r²SCAN+rVV10 with HSE06 band edges gives rhombohedral Al2O3 (01-12) covered by tetragonal K2PtCl4 (001) a valence-band edge of K$_{2}$PtCl$_{4}$ above that of Al$_{2}$O$_{3}$ of 1.02 eV and a conduction-band edge of K$_{2}$PtCl$_{4}$ above that of Al$_{2}$O$_{3}$ of -4.10 eV.
r²SCAN gives Ca1 Li3 Mn1 N3 (#148) a formation energy per atom of -0.81 eV atom⁻¹.
PBEsol+DMFT predicts that Ru1 Ta2 (#12) has a largest screened d-shell local moment in the paramagnetic phase of 0.093 Bohr magnetons, a max. instantaneous d moment of 1.522 Bohr magnetons and a quasiparticle mass renormalization of 1.062.
r²SCAN with HSE06 band edges gives Lu vacancy in zircon-type LuVO4 (I41/amd) (in the growth that favours it most) (remark: further charges may be stable) a formation energy ΔE$_{f}$ with the Fermi level at the center of the bandgap of 4.95 eV.
r²SCAN with spin–orbit coupling gives holes in WO2F2 (Pmc21) a Seebeck coefficient at 900 K and a carrier concentration of 1e+18 cm⁻³ of 719 μV K⁻¹, a Seebeck coefficient at 900 K and a carrier concentration of 1e+19 cm⁻³ of 521 μV K⁻¹, a Seebeck coefficient at 900 K and a carrier concentration of 1e+20 cm⁻³ of 322 μV K⁻¹ and a Seebeck coefficient at 900 K and a carrier concentration of 1e+21 cm⁻³ of 125 μV K⁻¹.
r²SCAN+U+rVV10 gives Cd1 Cl4 V1 (#12) an average Bader volume of Cd of 15.7 Å3, an average Bader volume of V of 11.5 Å3 and an average Bader volume of Cl of 28.0 Å3.
GGA-PBEsol gives substitutional antimony on the lead site (site 2 of 2) in PZT 50/50 (#160) (1 in 8) (remark: doubtful) an energy of substitution of 1.73 eV.
AM05 predicts that cubic Laves phase TiCo$_{2}$ has a minimum optical phonon frequency ω$_{min}$ at the Γ point (imaginary modes negative) of 21.20 cm-1.
r²SCAN+rVV10 predicts that C$_{22}$H$_{20}$N$_{2}$O$_{3}$ (#1) has an energy separation between the two highest valence bands of 0.99 eV.
r²SCAN gives Ge1 Si1 Ti2 (#10) a mean density of states in a window of roughly ±0.2 eV centred on E$_{F}$ of 0.521 states/eV per atom, an orientationally averaged unscreened plasma frequency of 4.440 eV and a direction-averaged resistivity scaling figure of merit (ρ$_{0λ}$) of 13.79 10⁻¹⁶ Ω m².
HSE06 with spin–orbit coupling gives conduction electrons in Ag1 In1 O8 S2 (#12) a Seebeck coefficient at 900 K and a carrier concentration of 1e+18 cm⁻³ of -548 μV K⁻¹, a Seebeck coefficient at 900 K and a carrier concentration of 1e+19 cm⁻³ of -351 μV K⁻¹ and a Seebeck coefficient at 900 K and a carrier concentration of 1e+20 cm⁻³ of -166 μV K⁻¹.
PET-OMat-S (machine-learned potential) gives As1 Cd4 In2 N8 P1 (#6) an atomic volume of 14.4 Å3/atom.
r²SCAN predicts that Zr4VFe5 (P4/mmm) has a volume-normalized absorption cross section of a small nanosphere in water (400–700 nm) of 13 μm²/μm³ and a volume-normalized absorption cross section of a small nanosphere in water (700–1350 nm) of 4.7 μm²/μm³.
r²SCAN gives Al2 Ga1 In1 P4 (#111) (+1.6% uniaxial strain along [001]) a strain energy per atom of 1.472 meV per atom and an applied uniaxial stress (σ > 0 for tension) of 1.410 GPa.
r²SCAN predicts that Ag7 N1 O11 (#42) has a free-carrier plasma frequency of 2.24 eV, a root-mean-square Fermi velocity of 2.42 ×10⁵ m/s, a product of electrical resistivity ρ and carrier mean free path λ of 25.7 ×10⁻¹⁶ Ω m², a lowest free-carrier plasma energy of 2.03 eV, a Drude plasma energy (maximum over directions) of 2.34 eV and a ρλ product along the best axis of 23.7 ×10⁻¹⁶ Ω m².
r²SCAN+rVV10 predicts that a-Si$_{0.39}$Se$_{0.31}$Sb$_{0.19}$Te$_{0.11}$ (remark: a learned potential made the glass; this method failed its lab check; its conductivities tend to be low) has a κ$_{AF}$ at 100 K of 0.134 W/mK, a κ$_{AF}$ at 150 K of 0.145 W/mK, a κ$_{AF}$ at 200 K of 0.150 W/mK, a κ$_{AF}$ at 250 K of 0.153 W/mK, a κ$_{AF}$ at 400 K of 0.157 W/mK and a κ$_{AF}$ at 500 K of 0.158 W/mK.
r²SCAN gives Au2 Hg2 Mg1 Y1 (#164) a minimum optical phonon frequency ω$_{min}$ at the Γ point (imaginary modes negative) of 32.57 cm-1.
HSE gives Ca1 O6 Ru1 Sn1 (#163) a calculated energy gap for one spin direction of 1.56 eV.
HSE gives Nb3Ti2Mo4 (P-3m1) (remark: doubtful: it includes the strain energy of another functional's geometry) a formation energy per atom of -0.08 eV atom⁻¹.
In the lab, unstrained CoB (Pnma) shows a volume of 7.86 Å³/atom (diffraction). GGA-PBEsol gives CoB (Pnma) (-1.5% biaxial strain in the (010) plane) an atomic volume of 7.4 Å3/atom.
r²SCAN, from the Fermi surface predicts that Al1 Ca3 (#62) has an average plasma frequency ω$_{p}$ of 1.28 eV.
HSE gives Ba1 O3 Pd1 (#194) a calculated band gap of 3.13 eV.
r²SCAN predicts that Cu6 O8 Sn1 (#225) has an elastic shear modulus of 41.5 GPa, an elastic modulus of 114 GPa, a Poisson's ratio of 0.37, a mass density of 5.46 g/cm^3, an inverse volume compressibility of 150 GPa and a universal anisotropy of 0.04.
r²SCAN predicts that Ca1 Co1 Y2 (#12) has a formation energy per atom of -0.01 eV atom⁻¹.